Computed values

crystal; space group; case; expt.; functional; remark; result
KCdAs; P4/nmm; -; -; r2SCAN+rVV10; -; isochoric specific heat at 298 K 0.321 J/(g K)
KNaTeO₃·3H₂O; P31c; electrons in the conduction band; -; HSE06 with spin–orbit coupling; -; "Seebeck coefficient at 300 K (doping 1e+18 per cm³) -639 μV/K; Seebeck coefficient at 300 K (doping 1e+19 per cm³) -441 μV/K; Seebeck coefficient at 300 K (doping 1e+20 per cm³) -247 μV/K; Seebeck coefficient at 300 K (doping 1e+21 per cm³) -78 μV/K"
Sr2ZnGa3; Cm; -; -; DFT-r2SCAN; -; "colour CIELAB (L*) 80; colour CIELAB (a*) -5; colour CIELAB (b*) 0.00; colour CIELAB (C*) 5"
BaSrCu₂; P-6m2; -; -; r2SCAN+rVV10; -; "states at the Fermi level per eV per atom of its element (Ba 5d) 0.91; states at the Fermi level per eV per atom of its element (Sr 4d) 0.48; states at the Fermi level per eV per atom of its element (Cu 3d) 0.051"
Bi2GeO5; Cmc21; -1.2% uniaxial strain along [010]; -; DFT-PBEsol; -; mean electron effective mass 0.47 electron masses
Rb₂YScTe₄; P2/m; Hᵢ, at the defect's most favorable μ limit; -; r2SCAN+rVV10 with HSE06 band edges; further charges may be stable; formation energy with Fermi level in mid gap 1.88 eV
MnPdSeS₃; Cm; -; -; r2SCAN+rVV10; doubtful: it includes the strain energy of another functional's geometry; formation energy -0.53 eV per atom
tetragonal SiS2; I-42d; -; -; DD-r2SCANH; -; calculated smallest direct gap 5.080 eV
K6Na3GaP4; P63/mmc; -; -; r2SCAN+rVV10; -; "electron density of states mass 0.28 m_e; effective density of conduction states at 300 K 3.6e+18 per cm³; distance to the next conduction band 0.23 eV; hole mass 1.2 m_e; hole density of states mass 4.9 m_e; effective density of valence states at 300 K 2.7e+20 per cm³"
Ca₂FeAgN; P4/mmm; -; -; DFT-r2SCAN; -; "electrons per atom (filled shells, Fe 3d) 6.6; band centre from the Fermi level (filled shells, Fe 3d) -2.68 eV; electrons per atom (filled shells, Ag 4d) 9.9; band centre from the Fermi level (filled shells, Ag 4d) -5.20 eV; electrons per atom (filled shells, N 2p) 4.6; band centre from the Fermi level (filled shells, N 2p) -4.03 eV"
Sc2Mo3O12; Pbcn; Mo on Sc's site, in the growth that favours it most; -; r2SCAN with HSE06 band edges; further charges may be stable; "formation energy with Fermi level at valence band top (charge +3) -6.90 eV; formation energy with Fermi level at valence band top (charge +2) -5.05 eV; formation energy with Fermi level at valence band top (charge +1) -2.58 eV; formation energy with Fermi level at valence band top (charge 0) 0.59 eV"
BaTi₂Nb₂O₆; P4/mmm; -; -; r2SCAN+U; -; "quadrupole coupling size (Ti) 29.2 MHz; highest NQR line (Ti) 6.26 MHz; field gradient Vzz (Nb) -4.84 ×10²¹ V/m²; field gradient's asymmetry (Nb) 0.22; quadrupole coupling size (Nb) 37.4 MHz; highest NQR line (Nb) 6.22 MHz"
SrYIrO₆; P-31c; -; -; DFT-r2SCAN; -; "sizes of spin moments (with spin-orbit coupling, Ir) 0.71 μB; net spin moment (with spin-orbit coupling) 1.84 μB per formula unit"
CsNa₂TcO₄; I-42m; -; -; r2SCAN shifted to the HSE06 gap; -; "onset of direct absorption at 1 per μm 2.98 eV; calculated onset above band gap 0.31 eV; onset of direct absorption at 10 per μm 3.23 eV; direct absorption at 589 nm 0.00 per μm; efficiency of an ideal solar cell 0.5 μm thick by direct absorption 4.2 %"
Hf3Zr3FeGa2; P-62m; -; -; DFT-r2SCAN; -; "mean Bader charge (Hf) 0.81 e; mean Bader charge (Zr) 0.93 e; mean Bader charge (Fe) -1.96 e; mean Bader charge (Ga) -1.62 e"
TiSn2; Fddd; -; -; DFT-PBEsol; -; bulk modulus 81 GPa
ScMg₂Zn₃; P-3m1; -; -; DFT-r2SCAN; -; "plasma frequency 4.81 eV; rms Fermi velocity 7.02 ×10⁵ m/s; resistivity times mean free path 15.7 ×10⁻¹⁶ Ω m²; lowest plasma frequency 4.24 eV; highest plasma frequency 5.07 eV; resistivity times mean free path along best axis 14.2 ×10⁻¹⁶ Ω m²"
NaRhZrO₄; Imma; Rh_{Na}, at the defect's most favorable μ limit; -; r2SCAN with HSE06 band edges; further charges may be stable; formation energy with Fermi level in mid gap 2.05 eV
Pd; Fm-3m; (111)-plane biaxial strain: -1.5%; unstrained Pd (Fm-3m): plasma energy 5.46 eV (Drude fit by eye to infrared optical constants), plasma energy 5.5 eV; DFT-r2SCAN; -; "density of states within about 0.2 eV of the Fermi level 2.049 states/eV per atom; mean Fermi velocity 3.047 10⁵ m/s; Drude plasma energy (mean over directions) 7.550 eV; Drude plasma energy (in the basal plane) 7.796 eV; Drude plasma energy (along c) 7.033 eV; resistivity times mean free path, ρλ (mean over directions) 4.336 10⁻¹⁶ Ω m²"
vacancy-ordered double perovskite Cs2TeBr6; Fm-3m; -; -; DFT-r2SCAN; -; "shear modulus (Hill average) 6.52 GPa; Young's modulus (Hill average) 16.45 GPa; elastic constant C11 17.94 GPa; elastic constant C12 8.26 GPa; elastic constant C44 7.96 GPa"
Pd₂PtAl; I4/mcm; -; -; DFT-r2SCAN; -; "field gradient Vzz (Pd) 4.85 ×10²¹ V/m²; field gradient's asymmetry (Pd) 0.84; quadrupole coupling size (Pd) 77.4 MHz; highest NQR line (Pd) 21.0 MHz; field gradient Vzz (Al) -1.07 ×10²¹ V/m²; field gradient's asymmetry (Al) 0.00"
In₅N₄As; Imm2; -; -; DFT-r2SCAN; -; lowest optical phonon at the zone centre (negative if imaginary) 58.28 cm⁻¹
Pd₅Au₂Cu; I4/mmm; -; -; WC; doubtful; density of states within about 0.2 eV of the Fermi level 0.937 states/eV per atom
BaCo2Si2; I4/mmm; -; -; DFT-r2SCAN; -; bulk modulus 78 GPa
CsReO4; Pnma; -; -; DFT-r2SCAN; -; "quadrupole coupling size (Re) 24.9 MHz; highest NQR line (Re) 6.86 MHz"
Ni₄Pt₇Al; P-1; -; -; DFT-r2SCAN; -; formation energy -0.26 eV per atom
CuSn₂TeS₃; R-3m; -; -; r2SCAN+rVV10; -; distance to the next valence band 0.38 eV
Mg₄In₂Ga; Cmcm; -; -; DFT-r2SCAN; -; "unscreened plasma energy of free electrons 5.63 eV; least unscreened plasma energy over polarisations 5.27 eV; lowest plasmon 11.79 eV; plasmonic quality −ε1/ε2 at 633 nm 0.92; sunlight absorbed by an opaque piece 22 %; daylight through a 10 nm film 14 %"
Zn₂Fe₃Ge; R-3m; 120-degree spin ordering; -; DFT-PBEsol; -; calculated band gap 0.00 eV
SrRhO₂; Cmcm; -; -; DFT-r2SCAN; -; "mean Bader charge (Sr) 1.61 e; mean Bader charge (Rh) 0.68 e; mean Bader charge (O) -1.15 e"
chalcopyrite CdSnAs₂; -; (100)-plane biaxial strain: -1.5%; unstrained CdSnAs2 (chalcopyrite, I-42d): band gap 0.26 eV; DFT-HSE06; -; calculated band gap 0.30 eV
Pd₈PtAl₂; C2/m; -; -; DFT-r2SCAN; -; "permittivity at 633 nm (ε1) -10; permittivity at 633 nm (ε2) 18"